Calculated properties

In the lab, TlAlF4 (P4/mmm) shows a density of 6.09 g/cm³ (tetragonal). At the r2SCAN level, TlAlF4 (space group P4/mmm) shows a volumetric mass density of 6.09 g cm⁻³, an energy relative to competing phases of 7 meV atom⁻¹ and a cohesive energy (E_coh) of 4.78 eV atom⁻¹. According to r2SCAN, CsSb2F7 (space group C2/c) has a volumetric mass density of 4.62 g cm⁻³, an energy relative to competing phases of -9 meV atom⁻¹ and a cohesive energy (E_coh) of 3.85 eV atom⁻¹. According to r²SCAN+D4, Hf2Se (space group P63/mmc) has a volumetric mass density of 11.62 g cm⁻³, an energy relative to competing phases of -39 meV atom⁻¹ and a Fermi-level density of states of 0.35 per eV per atom. At the r²SCAN+rVV10 level, K3SrSn (space group Cmcm) shows a volumetric mass density of 1.86 g cm⁻³ and a cohesive energy (E_coh) of 1.91 eV atom⁻¹. According to r2SCAN, HgSi2O4 (space group F-43m) has a volumetric mass density of 5.07 g cm⁻³, an energy relative to competing phases of 167 meV atom⁻¹ and a cohesive energy (E_coh) of 5.45 eV atom⁻¹. At the PBE level, Sc3Ru3P2N (space group P-62m) shows a volumetric mass density of 6.70 g cm⁻³, a cohesive energy (E_coh) of 5.77 eV atom⁻¹ and a Fermi-level density of states of 0.53 per eV per atom. At the r²SCAN+rVV10 level, KGaGe2Se6 (space group P1) shows a volumetric mass density of 4.45 g cm⁻³, an energy relative to competing phases of -17 meV atom⁻¹ and a cohesive energy (E_coh) of 3.49 eV atom⁻¹. According to r2SCAN, AgLaTe2 (space group P-421m) has a volumetric mass density of 6.17 g cm⁻³ and a cohesive energy (E_coh) of 4.01 eV atom⁻¹. According to PBEsol, ScIrBi (space group F-43m) has a volumetric mass density of 11.29 g cm⁻³ and a Fermi-level density of states of 0.85 per eV per atom. At the PBE level, β-W-type Nb3In shows a volumetric mass density of 8.66 g cm⁻³, an energy relative to competing phases of 22 meV atom⁻¹, a cohesive energy (E_coh) of 5.80 eV atom⁻¹ and a Fermi-level density of states of 1.77 per eV per atom. According to r²SCAN+rVV10, PtBrCl (space group Cm) has a volumetric mass density of 6.84 g cm⁻³ and a cohesive energy (E_coh) of 3.34 eV atom⁻¹. Experimentally, CsClO4 (Pnma) has a density of 3.327 g/cm³ (298 K). According to r2SCAN, CsClO4 (space group Cmcm) has a volumetric mass density of 3.31 g cm⁻³, an energy relative to competing phases of 18 meV atom⁻¹ and a cohesive energy (E_coh) of 2.97 eV atom⁻¹. At the r2SCAN level, CeSc4GaAl4 (space group R-3m) shows a volumetric mass density of 4.06 g cm⁻³, an energy relative to competing phases of 77 meV atom⁻¹, a cohesive energy (E_coh) of 4.17 eV atom⁻¹ and a Fermi-level density of states of 0.41 per eV per atom. When LiI (Fm-3m) is measured, the density is 4.08 g/cm³ (cubic) and a = 6 Å (rock salt, X-ray diffraction). At the PBEsol level, rocksalt LiI shows a volumetric mass density of 4.323 g cm⁻³, an average nearest-neighbor distance ⟨dNN⟩ of 2.951 Å, an a-axis length of 5.903 Å and a mean bond length between the Li site and its 6 nearest neighbours of 2.951 Å. At the r²SCAN+U level, KNa4F5 (space group I4/mmm) shows a volumetric mass density of 2.72 g cm⁻³. In the lab, AlIr (Pm-3m) shows a density of 13.709 g/cm³ (X-ray) and a = 2.985 Å (B2). According to PBEsol, CsCl-type AlIr has a volumetric mass density of 13.61 g cm⁻³, an average nearest-neighbor distance ⟨dNN⟩ of 2.590 Å, an a-axis length of 2.991 Å and a mean bond length between the Al site and its 8 nearest neighbours of 2.590 Å. At the r²SCAN+rVV10 level, HgPdCl6 (space group R-3c) shows a volumetric mass density of 4.67 g cm⁻³, an energy relative to competing phases of 35 meV atom⁻¹ and a cohesive energy (E_coh) of 2.24 eV atom⁻¹. At the r2SCAN level, YRhH (space group P4/mmm) shows a volumetric mass density of 7.39 g cm⁻³, an energy relative to competing phases of 42 meV atom⁻¹, a cohesive energy (E_coh) of 4.71 eV atom⁻¹ and a Fermi-level density of states of 0.39 per eV per atom. At the r2SCAN level, LiB3C (space group P4/mbm) shows a volumetric mass density of 1.95 g cm⁻³, a cohesive energy (E_coh) of 5.77 eV atom⁻¹ and a Fermi-level density of states of 0.005 per eV per atom. At the r²SCAN+rVV10 level, Ba3Zr2O5(O2)2 (space group Cmce) shows a volumetric mass density of 6.00 g cm⁻³, an energy relative to competing phases of 83 meV atom⁻¹ and a cohesive energy (E_coh) of 6.17 eV atom⁻¹. According to r²SCAN+rVV10, Hf2Zr3PbSb3 (space group Cmcm) has a volumetric mass density of 10.09 g cm⁻³, a cohesive energy (E_coh) of 5.38 eV atom⁻¹ and a Fermi-level density of states of 0.57 per eV per atom. At the r2SCAN level, ZrNi4Si2 (space group P42/mnm) (no spin) shows a volumetric mass density of 7.27 g cm⁻³, a cohesive energy (E_coh) of 5.47 eV atom⁻¹ and a Fermi-level density of states of 0.70 per eV per atom. At the r²SCAN+rVV10 level, BaCaCdSb2 (space group Cmc21) shows a volumetric mass density of 5.40 g cm⁻³, an energy relative to competing phases of -50 meV atom⁻¹ and a cohesive energy (E_coh) of 3.34 eV atom⁻¹. At the r²SCAN+rVV10 level, LiEuPSe4 (space group Ama2) shows a volumetric mass density of 4.77 g cm⁻³, an energy relative to competing phases of 70 meV atom⁻¹ and a cohesive energy (E_coh) of 3.67 eV atom⁻¹. According to r²SCAN+rVV10, LaPS (space group P21/m) has a volumetric mass density of 4.84 g cm⁻³, an energy relative to competing phases of -69 meV atom⁻¹ and a cohesive energy (E_coh) of 5.54 eV atom⁻¹. According to r²SCAN+D4, N3S4Br (space group Cmcm) has a volumetric mass density of 2.50 g cm⁻³ and an energy relative to competing phases of 413 meV atom⁻¹. According to r2SCAN, LaNi4Zn (space group F-43m) has a volumetric mass density of 8.50 g cm⁻³, a cohesive energy (E_coh) of 4.24 eV atom⁻¹ and a Fermi-level density of states of 0.46 per eV per atom. At the PBE level, Ti3Ni4Sb4 (space group I-42m) shows a volumetric mass density of 7.00 g cm⁻³ and a cohesive energy (E_coh) of 4.71 eV atom⁻¹. At the optB86b-vdW level, BaPb2Sb2 (space group P-3m1) shows a volumetric mass density of 7.00 g cm⁻³, an energy relative to competing phases of 28 meV atom⁻¹ and a Fermi-level density of states of 0.01 per eV per atom. At the r2SCAN level, VBO4 (space group I41/amd) shows a volumetric mass density of 4.40 g cm⁻³, an energy relative to competing phases of 157 meV atom⁻¹ and a cohesive energy (E_coh) of 6.05 eV atom⁻¹. At the r2SCAN level, Na2ZrF6 (space group Immm) shows a volumetric mass density of 3.74 g cm⁻³, an energy relative to competing phases of 39 meV atom⁻¹ and a cohesive energy (E_coh) of 5.06 eV atom⁻¹. Experiment gives LuPt3 (Pm-3m) a = 4.027 Å (diffraction). According to PBEsol, L12 LuPt3 has a volumetric mass density of 19.36 g cm⁻³, an average nearest-neighbor distance ⟨dNN⟩ of 2.846 Å, an a-axis length of 4.025 Å and a mean bond length between the Lu site and its 12 nearest neighbours of 2.846 Å.